First-principles data

r2SCAN predicts that Sn2MnSc2 (C2/m, no. 12) has a Bader partial charge averaged over Sc sites of 1.46 e, a Bader partial charge averaged over Mn sites of -0.08 e and a Bader partial charge averaged over Sn sites of -1.42 e.
HSE06 predicts that Ti on Nb's site in Ba3MgNb2O9 (P-3m1) has a (+1/-1) CTL above the VBM of 0.97 eV and a (+1/-1) CTL below the CBM of 3.31 eV.
HSE06 + spin-orbit coupling gives holes in HgAgPS4 (Pc, no. 7) a (S²σ/τ)_max at T = 300 K of 6.0 ×10¹⁰ W/(m K² s), a (S²σ/τ)_max at T = 600 K of 13 ×10¹⁰ W/(m K² s) and a (S²σ/τ)_max at T = 900 K of 17 ×10¹⁰ W/(m K² s).
HSE06 gives C40 tantalum digermanide (+1.5% shear strain between [0001] and [1-100]) a lowest zone-centre optic mode frequency (negative when imaginary) of 68.62 cm-1.
r2SCAN gives K2Co3S4 (Fddd) a Bader partial charge averaged over K sites of 0.82 e, a Bader partial charge averaged over Co sites of 0.54 e and a Bader partial charge averaged over S sites of -0.82 e.
r2SCAN predicts that Sc8CP3S4 (R-3m) has an unscreened plasma energy of the conduction electrons of 4.26 eV, a lowest of the three principal unscreened plasma energies of 3.95 eV, a first (lowest) plasmon energy of 1.40 eV, a width of the transparency window above the plasmon of 0.00 eV, a solar absorptance αs (opaque) of 60 % and a luminous transmittance of a 10 nm thick film of 49 %.
r2SCAN gives AlLa4Si3 (Pmm2, no. 25) a magnetic moment per atom of 0.0 μB/atom.
AM05 predicts that Pt2ScSi2 (C2/m, no. 12) has an E_form of -1.0 eV atom⁻¹.
SCAN+rVV10 predicts that AgIrSc2 (Fm-3m, no. 225) has a computed band gap of 0.0 eV.
HSE06 gives HgCsBr3 (C2/c, no. 15) a computed minimum direct band gap of 2.21 eV, a computed Eg (with SOC) of 2.00 eV and a computed Eg^dir (with SOC) of 2.17 eV. When HgCsBr3 (trigonal noncentrosymmetric, P32) is measured, the band gap is 3.0 eV (powder, UV-vis diffuse reflectance).
r2SCAN+rVV10 predicts that C25H31O2Rh (P1, no. 1) has a Rh-site Vzz of 6.33 ×10²¹ V/m² and a Rh-site field-gradient asymmetry parameter of 0.11.
r2SCAN predicts that Zn(AsF6)F (Imma) has a first-order pressure coefficient of the electronic gap of -82.4 meV/GPa, a computed change in band gap per unit volumetric strain of 0.74 eV, a computed V(∂Eg^dir/∂V) of 0.74 eV and a bulk modulus (K) of 9.0 GPa.
r2SCAN+D4 gives Y2SiCl2 (R-3m, no. 166) a modulus of rigidity of 16 GPa and an elastic modulus (E) of 40 GPa.
r2SCAN+rVV10 gives ScCuNaTe3 (P21/m, no. 11) an average atomic basin volume of sodium from Bader analysis of 10.3 Å^3, an average atomic basin volume of copper from Bader analysis of 14.7 Å^3, an average atomic basin volume of scandium from Bader analysis of 11.5 Å^3 and an average atomic basin volume of tellurium from Bader analysis of 42.3 Å^3.
SevenNet-0 (machine-learned potential) predicts that Ag2La2Mg2SiGe3 (C2, no. 5) has a GH of 22.60 GPa, a Young's modulus E in the Hill approximation of 61.10 GPa, a max. Γ phonon freq. (computed cell) of 328.6 cm-1, a mixing enthalpy with respect to I-4m2 MgLaAgSi2 and I-4m2 MgLaAgGe2 of 3.908 meV per atom, a νH of 0.352 and a speed of sound (longitudinal, polycrystalline) of 4.018 km/s.
PBEsol on HSE06 bands + spin-orbit coupling gives HfSH2 (I4mm, no. 107) a directionally averaged electron mobility at 300 K of 156.9 cm²/(V s), a basal-plane component of the electron mobility tensor at 300 K of 144.7 cm²/(V s), an electron mobility parallel to c at 300 K of 181.4 cm²/(V s), a Tr(μh)/3 at T = 300 K of 330.8 cm²/(V s), a μh in the basal plane at 300 K of 220.7 cm²/(V s) and a c-axis hole mobility at 300 K of 551.0 cm²/(V s).
r2SCAN predicts that the SnInYBr6(11-20) surface (P312, no. 149) (3.7 Å film) has a surface energy γ of 0.2 J/m^2.
r2SCAN predicts that PtRuZr2Sb2 (I-42d, no. 122) (at 300 K) has an ω at 50% κph accumulation (100 nm grains) of 79 cm-1 and an ω at 90% κph accumulation (100 nm grains) of 168 cm-1.
r2SCAN with HSE06 band edges predicts that Zr_La in AlMgLa3S7 (P63, no. 173) has a PL FWHM (300 K, hole capture, initial charge 0) of 0.38 eV.
v2-sregTM predicts that the (001) surface of TaNb2Mo2Si10 (Fmmm) (11.4 Å film) has an average DOS within approximately ±0.2 eV of the Fermi level of 0.524 states/eV per atom.
r2SCAN gives the IrSrBa3O6(10-11) surface (R-3c, no. 167) (top layer a half layer of Ba, then O, from the bulk band edges) (remark: The ionisation energy lies outside the usual range, so it may be wrong) an E_vac − E_VBM of 3.5 eV.
r2SCAN+rVV10 predicts that WMoTe4 (P-6m2) (at 300 K) has a lattice thermal conductivity κL of 18 W/(m·K), a lattice thermal conductivity κ_pure of isotopically pure material of 18 W/(m·K), a lattice thermal conductivity of a polycrystal with 100 nm grains of 8.4 W/(m·K), a lattice thermal diffusivity (D_lat) of 11 mm²/s, a volumetric heat capacity at constant volume of 1.53 MJ/(m³ K) and a heat-capacity-weighted anharmonic linewidth-to-frequency ratio in percent of 0.37.
LDA gives Ga3P2As (I-4m2, no. 119) a cell volume per atom of 21 Å³ per atom.
r2SCAN gives Sn6Au2AgPt (P21/c, no. 14) a Bader partial charge averaged over Pt sites of -1.16 e, a Bader partial charge averaged over Ag sites of -0.32 e, a Bader partial charge averaged over Au sites of -0.79 e and a Bader partial charge averaged over Sn sites of 0.51 e.
r2SCAN+rVV10 gives C6H18Cl2O6P2Pd (Cc, no. 9) an average atomic basin volume of palladium from Bader analysis of 21.0 Å^3, an average atomic basin volume of hydrogen from Bader analysis of 6.4 Å^3, an average atomic basin volume of carbon from Bader analysis of 9.4 Å^3, an average atomic basin volume of phosphorus from Bader analysis of 6.9 Å^3, an average atomic basin volume of oxygen from Bader analysis of 14.2 Å^3 and an average atomic basin volume of chlorine from Bader analysis of 30.9 Å^3.
r2SCAN predicts that layered α-lithium aluminate (at 600 K) has a median speed of heat-carrying phonons along the lowest-κ direction of 3.9 km/s and a median phonon lifetime (heat-carrying modes, minimum-κ direction) of 1.7 ps.
Boltzmann equation in r2SCAN+rVV10 gives ordered In0.5Al0.5Sb (P-4m2, no. 115) a coherence fraction κC/(κP + κC) at 300 K from r2SCAN BTE calculations of 0.28 %, a lattice thermal conductivity anisotropy ratio κ_max/κ_min at 300 K (BTE, r2SCAN) of 1.26, a lowest directional κL at 300 K (r2SCAN, phonon BTE) of 13.75 W/(m·K), a r2SCAN BTE mode-averaged phonon linewidth normalized by frequency at 300 K of 0.57 % and an average lattice thermal conductivity at 300 K (r2SCAN+rVV10) of 16.2 W/(m·K).
r2SCAN predicts that CaNiGa5 (P4/mmm) has a lightness (L*) of 86, a redness (a*) of -2, a CIELAB b* (+ yellow, − blue) of 1 and a C* of 2.
r2SCAN with HSE06 band edges predicts that V_N in Al7YN8 (Cm, no. 8) (site 2a at 0.7 0 0.01, in the growth that favours it most) (remark: further charges may be stable) has a midgap formation energy of 1.17 eV.
r2SCAN predicts that SrNiGe2 (Cmcm) has a computed band gap of 0.0 eV.
r2SCAN+rVV10 gives Eu5Cd2Sb5F (Cmcm) a lightness (L*) of 66, a redness (a*) of 0.00, a CIELAB b* (+ yellow, − blue) of -7 and a C* of 7.
r2SCAN gives Cr3Te2S2 (C2/m, no. 12) a maximum on-site magnetic moment of 3.27 μB, a μ0M of 0.77 T, a Fermi-level spin polarization magnitude of 100 % and a ferromagnetic stabilization energy relative to the lowest competing magnetic order of 14 meV per magnetic atom.